1. corundum-type indium(III) oxide (space group R-3c, No. 167), ε_biax = -2.4% in the (0001) plane, all other strains zero: PBEsol ε_s 11.4
2. tetragonal Au₂Er (space group I4/mmm, No. 139): PBE mean atomic volume 20.8 Å³/atom; vs measured: volume 19.94 Å³/atom (diffraction)
3. tetragonal CaRb₂SiS₄ (space group I-42m, No. 121): r2SCAN+rVV10 net magnetic moment μ 0.00 μB per atom
4. monoclinic Br₂Cl (space group C2, No. 5): HSE06 theoretical energy gap 2.63 eV
5. SnSi3C2Ge2 (space group Pmm2), Bi substituting for Ge (2-fold site), under +3% of biaxial strain in the (001) plane (on the ordered crystal's own axes), 25% Bi: r2SCAN density of states N(E) averaged over approximately E_F ± 0.4 eV 0.196 states/eV per atom
6. RuPS (space group P21/c): PBE incompressibility 173 GPa
7. ScLiGe (space group P63mc): PBE (remark: doubtful: it includes the strain energy of another functional's geometry) enthalpy of formation -0.65 eV per atom
8. tetragonal scandium tantalate (space group P-4m2, No. 115), at the lattice parameters of YTaO₄: GW (G0W0 from PBE) theoretical energy gap 3.79 eV
9. monoclinic LaCN₂Cl (space group P2₁/m, No. 11): r2SCAN+rVV10 mean atomic volume 15.8 Å³/atom; vs measured: volume 15.92 Å³/atom (diffraction)
10. tetragonal YbK₂H₂F₂ (space group I4/mmm, No. 139): r2SCAN+rVV10 mean atomic volume 19.5 Å³/atom
11. wurtzite ZnS (space group P63mc): PW91 theoretical energy gap 2.20 eV; vs measured: band gap 3.91 eV (2H, 2 K, gap at Gamma)
12. PdAuSn8 (space group C222), (010) surface, 11.6 Å film: PBE work function φ 4.15 eV
13. hexagonal Sn₂CoCuMn₂ (space group P-6m2, No. 187): PBE density 8.408 g/cm^3, average nearest-neighbour interatomic distance 2.595 Å, unit-cell parameter a 4.402 Å, unit cell dimension c 5.528 Å, mean nearest-neighbour (NN) distance of tin for a coordination number of 11 2.774 Å
14. hexagonal TiHfC₂ (space group P-6m2, No. 187): PBEsol incompressibility 254 GPa
15. LuCuS2 (space group Pnma): HSE06 theoretical energy gap 2.67 eV
16. trigonal NbSiC₂ (space group P3m1, No. 156): r2SCAN incompressibility 199 GPa
17. trigonal Ta₂NSe₂ (space group P-3m1, No. 164): optB86b-vdW density 10.28 g/cm^3, formation energy with respect to competing phases 94 meV atom⁻¹, Fermi-level density of states 0.36 per eV per atom
18. orthorhombic PtZrSb (space group Pnma, No. 62): r2SCAN enthalpy of formation -0.83 eV per atom
19. K2ZnO2 (space group Ibam): r2SCAN ε_∞ (r2SCAN) 3.07
20. cubic Sc₂CdS₄ (space group Fd-3m, No. 227): r2SCAN enthalpy of formation -1.82 eV per atom
21. orthorhombic SnMn₂KO₆ (space group Ama2, No. 40): r2SCAN+rVV10 net magnetic moment μ 0.00 μB per atom
22. trigonal VMoS₂Te₂ (space group P3m1, No. 156), +1.5% axial strain in the [1-100] direction: HSE06 largest local spin magnetic moment μ_spin 1.065 Bohr magnetons
23. cubic TiHf₃Ba₄O₁₂ (space group Im-3m, No. 229): r2SCAN, of the electrons alone, at long wavelengths refractive index n 2.165, Δn 0.000
24. orthorhombic IrMoB₂ (space group Imm2, No. 44): r2SCAN+rVV10 enthalpy of formation -0.26 eV per atom